LiAgPbF6 [P312] by optB88-vdW -> energy of formation -2.03 eV per atom
CsRbBa₂Hf₂Ta₂O₁₂ [P-4m2, #115] by r2SCAN meta-GGA -> energy of formation -3.24 eV per atom
AlB2-type HoB₂ by DFT (PBEsol) -> energy of formation -0.66 eV per atom
pyrope (Mg₃Al₂Si₃O₁₂) by DFT (PBE) -> energy of formation -2.82 eV per atom [measured: formation enthalpy -6285 kJ/mol, or -3.257 eV/atom (pyrope, 298.15 K)]
RuNi [P-3m1] by MS-B86bl -> energy of formation 0.13 eV per atom
GaN [P4₂/mnm, #136] by HSE06 hybrid DFT -> energy of formation -0.51 eV per atom [measured: GaN (P63mc): formation enthalpy -0.81 eV/atom (298 K, thermochemical tables)]
NbRu [Pmmn, #59] by HSE06 hybrid DFT (remark: doubtful: it includes the strain energy of another functional's geometry) -> energy of formation 0.04 eV per atom
PtBiS [P2₁3, #198] by r²SCAN+SOC (remark: doubtful: it includes the strain energy of another functional's geometry) -> energy of formation -0.30 eV per atom
BaTiAs2O8 [C2/m] by r2SCAN meta-GGA -> energy of formation -2.32 eV per atom
ZrTiCo2Cu2In2 [P-4m2] by r2SCAN meta-GGA -> energy of formation -0.14 eV per atom
BiInTeO6 [P-31c] by r2SCAN meta-GGA -> energy of formation -1.40 eV per atom
LiMgInO3 [Imm2] by r2SCAN meta-GGA -> energy of formation -2.28 eV per atom
Zr₃GaP [Cmcm, #63] by r2SCAN meta-GGA -> energy of formation -0.93 eV per atom
ordered In₀.₅Ga₀.₅S [Pmn2₁, #31] by r²SCAN+rVV10 -> energy of formation -0.69 eV per atom
Cu2GeSe3 [Cmc21] by r2SCAN meta-GGA -> energy of formation -0.28 eV per atom [measured: Cu2GeSe3 (Cc): formation enthalpy -173.9 kJ/mol (powder, 298 K, EMF with a solid Cu+ electrolyte)]
SrNiPtAl₅ [Imm2, #44] by r2SCAN meta-GGA -> energy of formation -0.69 eV per atom